With HSE06, we obtain for tetragonal CoLaPtSi2 [P4/nmm] (constrained to the LaIrPtSi2 lattice) a density of states within about 0.2 eV of the Fermi level of 0.392 states/eV per atom, a spin polarisation near the Fermi level of -1.85 % and a largest spin moment on one atom of 1.086 μB.
Calculations on BaHf2CuAs4 [Cmcm] with r2SCAN yield a states at Fermi level with spin-orbit coupling of 0.30 per eV per atom.
With r2SCAN, we obtain for orthorhombic GdIn3Pd3Y2 [Amm2] a field gradient Vzz (Gd) of 2.96 ×10²¹ V/m², a field gradient's asymmetry (Gd) of 0.52, a quadrupole coupling size (Gd) of 90.9 MHz, a highest NQR line (Gd) of 47.5 MHz, a field gradient Vzz (Y) of 2.07 ×10²¹ V/m² and a field gradient's asymmetry (Y) of 0.51.
Calculations on orthorhombic LuO12Y7 [I2_12_12_1] with r2SCAN yield a mean phonon frequency (Lu) of 139 cm-1, a mean phonon frequency (Y) of 200 cm-1 and a mean phonon frequency (O) of 404 cm-1.
With r2SCAN with HSE06 band edges, we obtain for interstitial Ti in brookite TiO2 [Pbca] (remark: further charges may be stable) an emission width at 300 K (hole capture at charge +3) of 0.50 eV.
When ZnS (F-43m) is measured, the C44 is 46.1 GPa (at room temperature, on a single crystal). With optB86b-vdW, we obtain for zinc-blende ZnS [F-43m] an elastic constant C33 of 100 GPa, an elastic constant C44 of 46.4 GPa and an elastic constant C66 of 46.4 GPa.
With r2SCAN, we obtain for orthorhombic CuFe2Ni [Pmmm] a permittivity at 633 nm (ε1) of -5.8 and a permittivity at 633 nm (ε2) of 22.
Calculations on orthorhombic Au5InPd2 [Pbam] with r2SCAN yield a volume of 17.1 Å³ per atom.
With PBEsol, we obtain for monoclinic Al2Ca4Cu3Zn3 [Pm] a transverse speed of sound in a polycrystal of 2.823 km/s and an elastic Debye temperature of 353.6 K.
With r2SCAN, we obtain for orthorhombic MoV2Zr [Immm] a permittivity at 633 nm (ε1) of 0.03 and a permittivity at 633 nm (ε2) of 28.
With Boltzmann equation in r2SCAN, we obtain for HgBe4Te5 [I-4m2] (temperature: 300) a mean lattice thermal conductivity at 300 K by the Boltzmann equation in r2SCAN of 4.18 W/(m K), a lattice thermal conductivity in r2SCAN at 300 K in the worst direction of 1.40 W/(m K), a ratio of the lattice thermal conductivity in r2SCAN at 300 K in the best direction to that in the worst of 4, a mean width of the phonons, as a share of their frequency, in r2SCAN at 300 K of 1.5 % and a share of the lattice thermal conductivity that is tunnelling between modes at 300 K by the Boltzmann equation in r2SCAN of 2.82 %.
Calculations on tetragonal Fe3Ta4 [I4/mmm] with r2SCAN yield a formation energy of -0.04 eV per atom.
Calculations on triclinic C9H11O3N [P1] with r2SCAN+rVV10 yield an energy above hull of 194 meV/atom, a cohesive energy of 4.81 eV/atom and a density of 1.41 g/cm³.
With r2SCAN with HSE06 band edges, we obtain for S vacancy in Y3GaS6 [Cmc21] (site 8b at 0.16 0.03 0.29) (remark: further charges may be stable) a unpaired electrons (charge +2) of 0.00, a unpaired electrons (charge +1) of 1 and a unpaired electrons (charge 0) of 0.00.
With r2SCAN, we obtain for Mg2Hf2Ir3 [R-3m] a field gradient Vzz (Mg) of -1.51 ×10²¹ V/m², a field gradient's asymmetry (Mg) of 0.00, a quadrupole coupling size (Mg) of 7.26 MHz, a highest NQR line (Mg) of 2.18 MHz and a field gradient's asymmetry (Hf) of 0.00.
Calculations on a sheet of ZrSn2S2Se4 [C2/m] (2 layers) with r2SCAN+D3(BJ) yield a cleavage energy of 0.31 J/m².